First-principles data

r2SCAN+rVV10 predicts that AcSCl in P21/c, No. 14 has an elastic constant (C44) of 18.6 GPa, an elastic constant (C55) of 12.8 GPa, an elastic constant (C66) of 21.3 GPa, an elastic constant (C15) of 5.3 GPa, an elastic constant (C25) of -0.2 GPa and an elastic constant (C35) of -1.3 GPa.
r2SCAN+rVV10 with HSE06 band edges gives tetragonal BiOF(001) deposited on tetragonal Ba2ZrO4(001) a valence offset (film less substrate) of -0.89 eV.
r²SCAN gives Ba2IrZn3Sn4 in P-4m2, No. 115 an electrons per atom (filled shells, Ba 5p) of 6.0, a band centre from the Fermi level (filled shells, Ba 5p) of -13.68 eV, an electrons per atom (filled shells, Ir 5d) of 8.4, a band centre from the Fermi level (filled shells, Ir 5d) of -2.04 eV, an electrons per atom (filled shells, Zn 3d) of 10 and a band centre from the Fermi level (filled shells, Zn 3d) of -7.67 eV.
r²SCAN predicts that Ru4AgGa5 in P4/mmm, No. 123 has an absorption of a small sphere in water (400 to 700 nm) of 17 μm²/μm³ and an absorption of a small sphere in water (700 to 1350 nm) of 8.8 μm²/μm³.
r2SCAN+rVV10 gives wurtzite-derived zinc titanium nitride(320) (remark: may be polar) a surface energy of 2.1 J/m².
r²SCAN gives Sc4Sb3 in I-43d an elastic constant (C11) of 139 GPa, an elastic constant (C12) of 44.6 GPa and an elastic constant (C44) of 35.8 GPa.
r²SCAN gives La2Ni7 in R-3m, No. 166 a magnetisation of 0.12 T and a spin polarisation at Fermi level of -42 %. In experiments on La2Ni7 (P63/mmc), the saturation moment per atom is 0.06778 μB (polycrystal, in a saturating field, 5 K, magnetisation to 9 T).
r2SCAN+rVV10 predicts that melt-quenched amorphous As30Ge11Te43S16 (remark: a learned potential made the glass) has a density of 4.81 g/cm³.
r2SCAN+rVV10 predicts that CoGeTe3 in R-3, No. 148 has an elastic constant (C11) of 136 GPa, an elastic constant (C12) of 38.3 GPa, an elastic constant (C13) of 13.9 GPa, an elastic constant (C33) of 29.3 GPa, an elastic constant (C44) of 7.2 GPa and an elastic constant (C14) of -0.7 GPa.
r²SCAN gives PdCd2In in P63/mmc, No. 194 a states at the Fermi level of 0.25 per eV per atom.
DD-RSH-CAM gives the point defect V_P in CdIn4P4Se in R3m, No. 160 (Wyckoff position 3a (0, 0, 0.05)) (remark: further charges may be stable) a transition level above valence band (+3/+1) of 0.40 eV, a transition level below conduction band (+3/+1) of 0.94 eV, a transition level above valence band (+1/-1) of 1.27 eV and a transition level below conduction band (+1/-1) of 0.07 eV.
r²SCAN gives Ba2CuZn in P63/mmc, No. 194 a London penetration depth without defects in r2SCAN, with any correction for spin-orbit coupling of 69 nm, a coherence length without defects in r2SCAN, with any correction for spin-orbit coupling of 1037 nm, a product of λ and the phonons' mean square energy in r2SCAN, with any correction for spin-orbit coupling of 38 meV² and a logarithmic mean energy of the phonons that couple in r2SCAN, with any correction for spin-orbit coupling of 6.4 meV.